Simulation summary

1. C15H12N6OPbS2 (P-1): r2SCAN+rVV10 electron effective mass m_e* at 7° to [1−1−1] 2.3 m₀, electron effective mass m_e* at 2° to [1−11] 3.5 m₀, electron effective mass m_e* at 5° to [110] 29 m₀
2. Ti3FeRu4 (P4/mmm): r2SCAN meta-GGA real part of the dielectric constant at a wavelength of 633 nm 19, Im(ε) at 633 nm 38
3. CaPd3In2 (P63/mmc), T/K = 300: r2SCAN meta-GGA median mean free path of heat-carrying phonons 14 nm, median v_g (heat carriers) 1.8 km/s, median heat-carrier lifetime 7.3 ps
4. TeSO5 (P-1), (010) surface plane, half a plane of O termination above half a plane of O, half a plane of O and O: r2SCAN+rVV10 occupied surface-state level above the bulk VBM 0.28 eV, bulk CBM minus lowest unoccupied surface-state energy 0.21 eV, average surface stress (f_xx + f_yy)/2 (positive in tension) 0.4 N/m
5. Mn3P (I-4): r2SCAN meta-GGA ρλ figure of merit along the worst transport axis 51.6 ×10⁻¹⁶ Ω m²
6. TaNb2Mn8Al (P3m1): r2SCAN meta-GGA (remark: metallic, and in good metals electrons carry most of the heat) bulk modulus divided by modulus of rigidity 1.05, longitudinal wave speed c_L 5.23 km/s, transverse wave speed c_T 3.38 km/s, Debye velocity 3.71 km/s, θ_D 457 K, glass limit of κ_lat 1.1 W/m·K
7. BaAuGa (P-6m2): r2SCAN meta-GGA ω_p 4.00 eV, rms electron group velocity at E_F 6.38 ×10⁵ m/s, ρ_0 × λ 22.9 ×10⁻¹⁶ Ω m², smallest principal plasma frequency 2.03 eV, max. plasma freq. 4.68 eV, resistivity–mean free path product along the best axis 17.6 ×10⁻¹⁶ Ω m²
8. MgRh2Al (Fm-3m): HSE06 hybrid DFT average volume per atom 13.7 Å^3/atom
9. Pt2NiAl (Fm-3m): r2SCAN meta-GGA interband ε_2 at 0.5 eV 64, interband ε_2 at 0.75 eV 48, interband ε_2 at 1 eV 33, interband ε_2 at 1.25 eV 21, interband ε_2 at 1.5 eV 16, interband ε_2 at 2 eV 11
10. α-As2Te3 (C2/m), sheared by +4.5% between the [001] and [010] axes: PET-OMat-S+D3(BJ) (machine-learned potential) strain-induced change in total energy 6.817 meV/atom, shear stress τ 1.757 GPa
11. zinc-blende CuO, uniaxial [110] strain of +1.2%: MS-B86bl average volume per atom 11.5 Å^3/atom; vs observed: unstrained CuO (C2/c): volume = 10.11 Å³/atom (diffraction)
12. In2Te3 (Cc): r2SCAN and r2SCAN+rVV10 static ε_r 13.0; vs observed: In2Te3 (F-43m): static permittivity = 16 (298 K)
13. Sc4Mg (I4/mmm): r2SCAN+rVV10 crystal elongation from the Wulff construction 1, ECS flatness 1.113, area-weighted mean surface energy from the Wulff construction 1.30 J m⁻², formation energy of a 5-nanometer particle 0.264 eV/atom, Wulff shape sphericity Ψ 0.94
14. SrTi2H6 (I41md): r2SCAN meta-GGA theoretical density 3.66 g/cm³, ΔE vs. competing phases 73 meV/atom, cohesion energy 3.31 eV/atom
15. Y2Bi3Te (P4/nmm), (102) surface plane: r2SCAN+rVV10 vacuum work function 4.34 eV
16. Sr2MgPt3As4 (P-4m2): HSE06 hybrid DFT calculated energy band gap 0.00 eV